r2SCAN+rVV10 run on cubic nickel oxide (100) covered by orthorhombic Cs₂Se₃ (010) finished: work of separation = 0.587 J/m², shortest distance across = 2.61 Å, interface dipole = -2.20 eV
r²SCAN run on CsWSbO₆ (Ima2) finished: bulk over shear modulus = 1.51, longitudinal sound speed = 5.94 km/s, transverse sound speed = 3.53 km/s, mean sound speed = 3.91 km/s, Debye temperature = 468 K, minimum lattice thermal conductivity = 1.2 W/(m K)
r²SCAN run on GeB₄O₇ (Pmn2₁), temperature: 600 K finished: median free path (heat carriers) = 24 nm, median speed (heat carriers) = 4.5 km/s, median lifetime (heat carriers) = 5.6 ps
r2SCAN+U run on tetragonal spinel manganese(II,III) oxide finished: highest phonon frequency = 675 cm-1, highest longitudinal phonon frequency at gamma = 675 cm-1, mean phonon frequency = 355 cm-1, Debye temperature of the mean phonon frequency = 681 K, widest phonon gap = 0 cm-1, zero point energy = 66.0 meV/atom
r2SCAN+rVV10 with HSE06 band edges run on hexagonal tungsten mononitride (10-10) contact on cubic gallium antimonide (100) (remark: this method failed a lab check: a barrier's change between two metals on one substrate) finished: electron barrier = 0.897 eV, hole barrier = -0.283 eV
r²SCAN run on HfPdSi (Pnma) finished: plasma frequency = 1.05 eV, rms Fermi velocity = 3.69 ×10⁵ m/s, resistivity times mean free path = 169 ×10⁻¹⁶ Ω m², lowest plasma frequency = 0.87 eV, highest plasma frequency = 1.25 eV, resistivity times mean free path along best axis = 125 ×10⁻¹⁶ Ω m²
GGA-PBEsol run on Ag₂CuAl₄ (R-3m), constrained to the Ni₂CuAl₄ lattice finished: density of states within about 0.2 eV of the Fermi level = 0.156 states/eV per atom
r2SCAN+DMFT at 600 K with a fixed double counting, paramagnetic run on TiPtAl (P6₃/mmc) finished: paramagnet's gap by DMFT = 0.0 eV, mass enhancement by DMFT = 1.23, instantaneous local moment by DMFT = 1.597 μB, lasting local moment by DMFT = 0.23 μB
HSE06 + spin-orbit coupling run on GeSb2Se4 (R-3m), electrons finished: Seebeck coefficient at 600 K (doping 1e+18 per cm³) = -288 μV/K, Seebeck coefficient at 600 K (doping 1e+19 per cm³) = -211 μV/K, Seebeck coefficient at 600 K (doping 1e+20 per cm³) = -105 μV/K
r2SCAN+rVV10 run on La₂SnS (R-3m) finished: volume = 30.3 Å³/atom
r2SCAN+rVV10 run on Ba₃SbBO₃ (P6₃/mmc) finished: mean electron effective mass = 1.20 m_e
r²SCAN run on La₂W₃O₁₂ (lanthanum(III) tungstate) (C2/c) finished: vibrational free energy (50 K) = 68 meV/atom, vibrational free energy (100 K) = 66 meV/atom, vibrational free energy (200 K) = 53 meV/atom, vibrational free energy (298 K) = 34 meV/atom, vibrational free energy (600 K) = -62 meV/atom, vibrational free energy (1000 K) = -243 meV/atom
r2SCAN+U run on MnO₂ (manganese dioxide) (P4₂/m) finished: electron density of states mass = 1.9 m_e, effective density of conduction states at 300 K = 6.6e+19 per cm³, distance to the next conduction band of its spin = 0.09 eV, hole mass = 5.1 m_e, hole density of states mass = 4.3 m_e, effective density of valence states at 300 K = 2.3e+20 per cm³
r²SCAN run on TbPS4 (I41/acd) finished: volume = 23.0 Å³/atom; vs measured: volume 22.71 Å³/atom (diffraction)
HSE06 + spin-orbit coupling run on In₂Te₂S (I4₁md) finished: undoped Seebeck coefficient (a, 900 K) = 348 μV/K, undoped Seebeck coefficient (c, 900 K) = -892 μV/K
r²SCAN run on AgInSe₂ (silver indium selenide) (R-3m), uniaxial strain ∥ [11-20]: +2% finished: mean transverse strain = -0.598 %
r²SCAN run on LaRhIrGe₂ (P4/nmm) finished: interband ε2 (0.5 eV) = 38, interband ε2 (0.75 eV) = 39, interband ε2 (1 eV) = 48, interband ε2 (1.25 eV) = 37, interband ε2 (1.5 eV) = 23, interband ε2 (2 eV) = 14
r²SCAN run on Cr₃Pt (Pm-3n) finished: sizes of spin moments (with spin-orbit coupling, Cr) = 2.63 μB
r2SCAN+U run on Mn₂TeO₆ (P4₂/mnm) finished: distance to the next valence band of its spin = 0.20 eV
r²SCAN run on CuInAl4Se8 (C2) finished: mean electron effective mass = 0.25 m_e
HSE run on ZnGe₀.₅Si₀.₅As₂ (I-42d), random substitutional alloy finished: theoretical band gap with spin-orbit coupling = 1.43 eV
B3LYP run on alpha-bismuth selenide (remark: it relaxed far from the starting structure; from a calculation that gave no moduli) finished: elastic constant C11 = 48.8 GPa, elastic constant C12 = 12.1 GPa, elastic constant C13 = 0.3 GPa, elastic constant C33 = 0.3 GPa, elastic constant C44 = 0.1 GPa, elastic constant C66 = 18.4 GPa
r²SCAN run on monoclinic wolframite scandium niobate finished: shear modulus = 69 GPa, Young's modulus = 184 GPa
r²SCAN run on Sc₃ZrAl₈ (R3m) finished: mean interband ε2 from 800 to 2500 nm = 31
r2SCAN + spin-orbit coupling run on LiMgPO₄ (lithium magnesium phosphate) (Pnma), p-type carriers finished: Seebeck coefficient at 600 K (doping 1e+18 per cm³) = 759 μV/K, Seebeck coefficient at 600 K (doping 1e+19 per cm³) = 561 μV/K, Seebeck coefficient at 600 K (doping 1e+20 per cm³) = 364 μV/K, Seebeck coefficient at 600 K (doping 1e+21 per cm³) = 183 μV/K
r2SCAN and r2SCAN+rVV10 run on NaGaCl₄ (sodium tetrachlorogallate) (P2₁2₁2₁) (remark: signs depend on the cell's orientation) finished: ions' part of the Pockels coefficient (r41) = -0.31 pm/V, ions' part of the Pockels coefficient (r63) = 0.46 pm/V, ions' part of the Pockels coefficient (r52) = 0.25 pm/V
LDA run on NaCl (sodium chloride), biaxially strained by +1.5% in the (110) plane finished: theoretical band gap = 4.85 eV; vs measured: unstrained NaCl (Fm-3m): band gap 8.9 eV
r²SCAN run on Hf₂ReGa (P4/mmm) finished: shear modulus = 95 GPa, Young's modulus = 239 GPa
r²SCAN run on Tl₃Mg₂ZnF₉ (P-3m1) finished: mean Bader basin volume (Tl) = 23.5 Å³, mean Bader basin volume (Mg) = 4.7 Å³, mean Bader basin volume (Zn) = 8.6 Å³, mean Bader basin volume (F) = 13.0 Å³
r²SCAN run on Ba₂CuGa₃Ge₄ (P-4m2) finished: elastic constant (C11) = 78.3 GPa, elastic constant (C12) = 68.6 GPa, elastic constant (C13) = 34.8 GPa, elastic constant (C33) = 105 GPa, elastic constant (C44) = 47.4 GPa, elastic constant (C66) = 29.2 GPa
r²SCAN run on Ti₄CuO₂ (Cmcm) (remark: metallic, and in good metals electrons carry most of the heat) finished: bulk over shear modulus = 2.01, longitudinal sound speed = 7.51 km/s, transverse sound speed = 4.11 km/s, mean sound speed = 4.58 km/s, Debye temperature = 596 K, minimum lattice thermal conductivity = 1.7 W/(m K)
r²SCAN run on rutile-type chromium dioxide(1 0 0) surface, O termination above Cr finished: outer atoms move out from slab middle (O) = 0.05 Å